Calculated properties

C$_8$H$_{16}$Cl$_2$N$_4$O$_2$ (#4) | r2SCAN+rVV10 | conduction-band effective mass 3.50 mₑ
MnMo2O8 (P-1) | r2SCAN+U+rVV10 | computed smallest direct band-gap energy E$_g$,dir 2.30 eV
BaAuZn2Si (I4mm), (100) surface, 8.8 Å film | r2SCAN+SOC | electronic DOS in a window of about ±0.2 eV centered on the Fermi energy 0.433 states/eV per atom
LaPd$_2$GeSb (#129) | r²SCAN | volume 21.1 Å3/atom
ScHf3Zr3N8 (R-3m) | r²SCAN | N(E$_F$) including spin-orbit coupling 0.13 per eV per atom | atomisation energy per atom including spin-orbit effects 7.06 eV per atom
Pb$_2$Nb$_2$O$_3$(SeO$_3$)$_4$ (#15) | HSE06 | volume 16.0 Å3/atom; vs experiment: volume 15.45 Å³/atom (293 K, diffraction)
LiFe$_3$Mo$_2$O$_8$ (#12) | r2SCAN+U | energy gain ΔE of the lowest spin order identified, collinear or noncollinear, vs. the candidate's own order 11.1 meV per magnetic atom | stabilisation energy of non-collinear magnetic order at fixed crystal structure 16.6 meV per magnetic atom | spin-spin angle θ$_{ij}$ of the nearest noncollinear pair 124 ° | energy gain of noncollinear order over the lowest collinear state 11.1 meV per magnetic atom | stabilisation energy of non-coplanar magnetic order with respect to the lowest-energy planar or collinear order 0.0 meV per magnetic atom | ΔE = E(FM) − E(lowest order, noncollinear included) 286 meV per magnetic atom
Ce3VO6 (R-3) | r2SCAN+U | total magnetic moment per atom 0.50 μB per atom